Computed values

Within DFT (PBEsol), Sr₂TeSe (P4/mmm) is found to have a coefficient of linear expansion at 300 K averaged over the three principal axes of 15.96 ×10⁻⁶ K⁻¹, an overall Grueneisen parameter (T = 300 K) of 1.554, a constant-pressure heat capacity (Cp) at 300 K of 99.72 J/(mol K) and an absolute entropy at 298.15 K of 176.12 J/(mol K).

Within DFT (PBEsol), tantalum diantimonide (TaSb₂) (C2/m) is found to have a lowest q = 0 optical phonon frequency ν_opt (minus sign if imaginary) of 94.34 1/cm, a coefficient of linear expansion at 300 K averaged over the three principal axes of 7.510 ×10⁻⁶ K⁻¹, an overall Grueneisen parameter (T = 300 K) of 1.405, a constant-pressure heat capacity (Cp) at 300 K of 72.87 J/(mol K) and an absolute entropy at 298.15 K of 109.44 J/(mol K).

fcc palladium (Pd) was studied in DFT (PBEsol), where its coefficient of linear expansion at 300 K averaged over the three principal axes equals 10.29 ×10⁻⁶ K⁻¹, its overall Grueneisen parameter (T = 300 K) equals 2.208, its constant-pressure heat capacity (Cp) at 300 K equals 25.60 J/(mol K) and its absolute entropy at 298.15 K equals 35.88 J/(mol K). As measured, it has a linear thermal expansion coefficient of 11.2 10⁻⁶/K, a Grüneisen parameter of 2.23 (derived from expansion, compressibility and heat capacity), a heat capacity of 26.1 J/(mol K) (fcc, 298 K) and a standard entropy of 37.6 J/(mol K) (298.15 K, evaluated compilation).

Within a learned potential, harmonic, on a structure that the potential relaxed and DFT didn't, Al(SeO₃)Br·6H₂O (R3) is found to have an upper edge divided by lower edge of the lowest-frequency gap in the phonon spectrum computed with a machine-learning force field (1 without a gap) of 1.04, a zero-point energy from a machine-learned potential of 190.1 meV/atom and a harmonic lattice entropy at 298 K from ML force field phonons of 343 J/(mol K).